According to DFT (PBEsol), ordered In₀.₂₅Al₀.₇₅P [No. 115] has a bulk elastic modulus of 82 GPa. At the r2SCAN+rVV10 level, VLuBa₂O₆ [No. 225] shows a calculated band gap of 1.77 eV. According to GFN1-xTB (tight binding), 2H-silicon carbide ((101̄0) plane strained biaxially by +0.5%) has an atomic volume of 11.4 Å^3/atom. In the lab, unstrained SiC (P63mc) shows a volume of 10.34 Å³/atom (diffraction). According to DFT (r2SCAN), CaGeSiO5 [C2/c] has an E_form of -2.74 eV/atom. At the hybrid DFT (HSE06) level, BiBaF₆ [No. 1] shows a calculated band gap of 2.73 eV. According to DFT (r2SCAN), In₃TlTe₆ [No. 8] has a calculated band gap of 0.83 eV. At the r2SCAN+rVV10 level, RuPo₂ [No. 146] shows an atomic volume of 27.4 Å^3/atom. According to DFT (PBE), V₂Ti₃Ba₂O₉ [No. 123] has a bulk elastic modulus of 177 GPa. At the VASP (PBEsol) level, magnesium-doped AlSb with a dopant concentration of 10^17.6 cm⁻³, annealed at 450 °C after growth at 600 °C, an anion share of 0.5 and a hydrogen partial pressure of 10^−1 bar shows a log10 of the free hole concentration p in cm⁻³ of 17.54, a log10 of the compensating charge density in e/cm³ of 13.31 and a chemical-potential supersaturation of -0.512 eV. According to PBE0, cubic perovskite HgRbF₃ [No. 221] has a calculated smallest valence-to-conduction band separation at the same k-point of 5.81 eV, a D_calc of 6.00 g/cm3 and an energy above the convex hull of competing phases of 10 meV per atom. At the DFT (r2SCAN) level, LuNiGa2 [Cmcm] shows a spectral width of the hyperbolic region of 0.00 eV, a chroma C* of 8, a L* of 79, an a* of 2, a colour coordinate b* of 8 and a lowest plasma energy ħω_p over all polarisations of 3.52 eV. According to r2SCAN+rVV10, GaPO4 [C2221] (remark: without LO-TO splitting) has a top zone-centre optical mode of 1173 1/cm. According to r2SCAN+rVV10, Ni₂SeBr₂ [No. 194] has an atomic volume of 20.3 Å^3/atom. According to DFT (PBEsol), Nb₂CN [No. 123] has a softest optical mode frequency at q = 0 (negative if unstable) of 162.3 1/cm. According to DD-RSH-CAM with spin-orbit coupling, Hg₂Tl₂Se₃S [No. 1] has a calculated band gap of 1.82 eV. According to DFT (PBEsol), diamond-cubic germanium [No. 227] (P = 3 GPa) has an atomic volume of 21.9 Å^3/atom. Experimentally, Ge (Fd-3m) at ambient pressure has a volume of 22.63 Å³/atom (298 K, diffraction).